At the r²SCAN level, orthorhombic Al2PrN3 [#36] (remark: 4f moments left out) shows a total magnetic moment per atom of 0.0 Bohr magnetons per atom.
At the r²SCAN level, tetragonal lanthanum oxyfluoride [#129] shows a mean atoms-in-molecules (AIM) charge on La of 2.20 e, a mean atoms-in-molecules (AIM) charge on O of -1.36 e and a mean atoms-in-molecules (AIM) charge on F of -0.84 e.
According to r2SCAN+rVV10, a-Al2O3–SiO2–B2O3 (39.3 mol% Al2O3, 57.1 mol% SiO2, 3.6 mol% B2O3) (remark: a learned potential made the glass) has a density ρ of 2.66 g/cc.
At the PBEsol level, tetragonal AlNi2Mo [#123] shows a density of states within about 0.2 eV of the Fermi energy of 0.833 states/eV per atom, a mean Fermi speed of 3.559 10⁵ m/s, a polycrystalline shear modulus in the Voigt-Reuss-Hill approximation of 98.76 GPa, an aggregate Young's modulus Y (VRH) of 256.7 GPa, an elastic stiffness c11 of 341.9 GPa and an elastic stiffness c12 of 126.2 GPa.
At the HSE06+D3 level, trigonal GaInSeS2 [#164] shows a total magnetic moment per atom of 0.0 Bohr magnetons per atom.
At the r²SCAN level, monoclinic Ga7Ta3 [#12] shows a Ta–Ga nearest-neighbor distance of 2.66 Å and a d_NN(Ga–Ga) of 2.67 Å.
According to rev-vdW-DF2, dehydroxylated pyrophyllite (Al2Si4O11) [#2] has an average electron effective mass of 0.50 m_0.
According to PET-OMAD-S (machine-learned potential), Y2ScCu3 [P4/mmm] has a bulk modulus B_0 of 78 GPa.
According to r2SCAN+rVV10, orthorhombic MnCs2SiS4 [#70] has a maximum local spin magnetic moment μ_spin within a sphere of 4.10 Bohr magnetons.
According to r²SCAN, trigonal MgSr2BaSi2O8 [#164] (at 300 K) has a wavenumber below which vibrational modes carry 50% of the heat current of 97 cm^-1 and a wavenumber below which vibrational modes carry 90% of the heat current of 321 cm^-1.
At the r²SCAN level, the (11-21) facet of hexagonal Zn2Ni [#189] (no spin) shows a surface energy γ of 1.3 J m⁻².
According to r²SCAN, a random solid solution of Al0.25Tb0.75B2 [#191] has an average aluminum–boron nearest-neighbour (NN) separation of 2.78 Å and an average terbium–boron nearest-neighbour (NN) separation of 2.71 Å.
At the r2SCAN+U+rVV10 level, monoclinic Mn5LiI12 [#12] shows a mean atoms-in-molecules (AIM) charge on Li of 0.90 e, a mean atoms-in-molecules (AIM) charge on Mn of 1.21 e and a mean atoms-in-molecules (AIM) charge on I of -0.58 e.
According to HSE06 with spin–orbit coupling, electron transport in orthorhombic Hg4Se3S [#31] has a maximum power factor divided by relaxation time at 300 K of 0.55 ×10¹⁰ W/(m K² s), a maximum power factor divided by relaxation time at 600 K of 1.8 ×10¹⁰ W/(m K² s) and a maximum power factor divided by relaxation time at 900 K of 3.6 ×10¹⁰ W/(m K² s).
At the r²SCAN level, monoclinic NaRb5F6 [#12] shows a main component V_zz of the EFG tensor at Na of -0.122 ×10²¹ V/m², a Na quadrupolar asymmetry parameter η_Q of 0.38, a magnitude of e²qQ/h at the Na site of 0.307 MHz and a frequency of the uppermost Na NQR line of 0.157 MHz.
At the r2SCAN with HSE06's shift level, amorphous Si66Mg34 oxide (remark: a learned potential made the glass) shows a theoretical Tauc optical gap of 6.272 eV and a real part of the refractive index at 633 nm of 1.543.
At the HSE06 level, the (Al_Zr–Sr_Zr) defect complex in m-zirconium dioxide (remark: the host may rearrange around Al_Zr–Sr_Zr(0); the host may rearrange around Al_Zr(+1); the host may rearrange around Sr_Zr(+2)) shows an E_bind (positive if bound) for Fermi level at the host's own trapped hole's level of 0.64 eV.
At the r2SCAN+U level, trigonal NiSrTeO6 [#149] (at 600 K) shows a lattice heat conductivity of 5.0 W/(m K), a lattice contribution to thermal conductivity in the isotopically pure limit of 5.1 W/(m K), a κ_lat (grain size 100 nm) of 4.0 W/(m K), a thermal diffusivity of the lattice of 1.8 mm²/s, a heat capacity at constant volume (C_v) of 2.86 MJ/(m³ K) and a heat-capacity-weighted mean anharmonic linewidth relative to frequency (%) of 1.7.
According to r²SCAN, trigonal Pr2O2CN2 [#164] (at 300 K) has a median mean free path Λ of thermal energy carriers of 30 nm, a median v_g of heat-carrying phonons of 2.8 km s⁻¹ and a median lifetime of heat-carrying phonons of 11 ps.
According to r2SCAN+rVV10, amorphous Ta93Lu7 oxide (remark: a learned potential made the glass; this method failed its lab check; its conductivities tend to be low) has a κ_AF at 600 K of 0.792 W/(m K).
At the r²SCAN level, tetragonal Fe5TaHf2B2 [#127] shows a Fe–B nearest-neighbor distance of 2.10 Å, a Ta–Fe nearest-neighbor distance of 2.55 Å and a Hf–B nearest-neighbor distance of 2.56 Å.
At the r2SCAN+rVV10 level, a-Ge14Te36Se50 (at.%) (remark: a learned potential made the glass) shows a c_v (harmonic, 500 K) of 0.257 J/g·K and a c_v (harmonic, 600 K) of 0.258 J/g·K.
According to G0W0@HSE06, tetragonal digallium pentatelluride [#87] has a minimum direct G0W0 band gap (HSE06 starting point) of 1.76 eV and an E_g^dir − E_g (HSE06+G0W0) of 0.03 eV. Experimentally, Ga2Te5 (I4/m) has a smallest direct gap of 1.36 eV (film, optical absorption corrected for scattering).
According to r²SCAN, cubic CoOsZrHf [#216] has a density ρ of 12.74 g/cc, a mean nearest-neighbor separation of 2.800 Å, a lattice parameter a of 6.467 Å and a ⟨d⟩ from the Os site to its 8 NNs of 2.800 Å.
According to r2SCAN+rVV10, the (150) surface of TaNbB [Cmcm] has a work function of 4.7 eV.
According to r²SCAN, orthorhombic NiLaCa2 [#63] has a local magnetic moment on La of 0.05 Bohr magnetons.
According to r²SCAN, orthorhombic Al15Co16B [#65] has a total magnetic moment per atom of 0.0 Bohr magnetons per atom.
At the PBE level, inverse spinel nickel ferrite [#74] (remark: in the model cell's axes, which needn't be the real crystal's) shows an elastic stiffness c11 of 259 GPa, an elastic stiffness c12 of 116 GPa, an elastic stiffness c13 of 131 GPa, an elastic stiffness c33 of 242 GPa, an elastic stiffness c44 of 65.2 GPa and an elastic stiffness c66 of 51.2 GPa.
At the r²SCAN level, rhombohedral magnesium sulfide [#160] (at 600 K) shows a lattice thermal conductivity κ_L of an individual 100 nm crystallite along the a axis of 9.9 W/(m K), a grain-interior phonon thermal conductivity parallel to b at 100 nm grain size of 9.9 W/(m K) and a phonon thermal conductivity in the c direction inside one 100 nm grain of 8.8 W/(m K).
At the r2SCAN+D3(BJ) level, the V_Se^× defect (site 3 of 3) in trigonal Ga2In4Te3Se3 [#156] (36-atom cell) shows a mean outward relaxation of the nearest neighbours around the defect of -0.360 Å and a maximum host-atom displacement Δr_max of 0.360 Å.
According to r2SCAN+rVV10, monoclinic Cs2Ge2S5 [#15] has a shear modulus of elasticity of 6.7 GPa, a Young's modulus of 17.5 GPa, a Poisson's coefficient ν of 0.31, a density ρ of 3.39 g/cc, a bulk modulus B of 14.8 GPa and a universal elastic anisotropy (A_U) of 0.59.
At the PBEsol+DMFT level, hexagonal TiZrTe2 [#187] (1 + 1 superlattice) shows a largest long-lived d-shell local moment in the paramagnetic state of 0.095 Bohr magnetons, a maximum instantaneous local moment of a d shell of 1.711 Bohr magnetons and a quasiparticle mass renormalization of 1.147.